Simulation summary

* hafnium/silicon(100) contact: r²SCAN areal energy density of the interface -1.10 J m-2
* DyBi2O4Br (P4/mmm): r²SCAN density 8.65 g/cm3, energy relative to competing phases -76 meV/atom
* trigonal tin diselenide (0001) covered by trigonal zirconium disulfide (0001): r²SCAN+rVV10 with HSE06 band edges band offset VBM(ZrS2) − VBM(SnSe2) -0.570 eV, band offset CBM(ZrS2) − CBM(SnSe2) -0.168 eV
* Rb3AgI2 (I4/mmm): r²SCAN+rVV10 ab-plane effective electron mass 0.37 mₑ
* Au (Fm-3m): r²SCAN volume per atom 17.5 Å³ per atom [observed: volume 16.96 Å³/atom (diffraction)]
* LaAgW2O8 (P-1): r²SCAN energy above the convex hull 33 meV/atom, crystal binding energy relative to isolated atoms 6.22 eV/atom, density 7.44 g/cm3, formation energy per atom including spin-orbit coupling -2.420 eV/atom
* trigonal Li2ThBr6 (#162): r²SCAN+rVV10 unsigned quadrupole coupling constant (QCC) of Th 797 MHz, highest-frequency Th NQR line 239 MHz, principal component of the electric field gradient at the bromine site 3.24 ×10²¹ V/m², (V_xx − V_yy)/V_zz at the Br site 0.39, unsigned quadrupole coupling constant (QCC) of Br 24.2 MHz, highest-frequency Br NQR line 12.4 MHz
* OsAl (Pm-3m), (110) surface, 8.5 Å film: LDA work function Φ 5.14 eV
* monoclinic Sr2IrNbO6 (#12): GW (G0W0 from r²SCAN) calculated direct band gap 2.71 eV, Z factor at the valence band edge 0.74, QP weight at the CBM 0.76, calculated energy gap including spin-orbit interaction 2.55 eV, calculated direct gap E_g,dir with spin-orbit coupling included 2.61 eV
* Zr8Tc (R-3), (10-10) surface: r²SCAN work function Φ 4.07 eV
* monoclinic Cu2Zn7Ga2 (#12): r²SCAN formation energy per atom 0.01 eV/atom
* monoclinic Bi6S2Te7 (#12): GFN1-xTB (tight binding) volume per atom 28.4 Å³ per atom
* orthorhombic MgAu3Al (#47): r²SCAN intensity reflection coefficient at 450 nm 74 %, intensity reflection coefficient at 550 nm 77 %, intensity reflection coefficient at 633 nm 78 %, intensity reflection coefficient at 650 nm 78 %
* a-SiO2/largely crystalline HfO2 with a dipole layer of mixed oxide, 75% Y plus 25% Ga: r²SCAN with HSE06's opening (remark: a learned potential made the glass) calculated E_g(slab) 5.015 eV
* tetragonal LaAuO (#129): HSE06 volume per atom 20.8 Å³ per atom
* triclinic titanium(III) oxide (Ti2O3) (#2): r²SCAN+U nearest-neighbour bond length d(Ti–O) 1.95 Å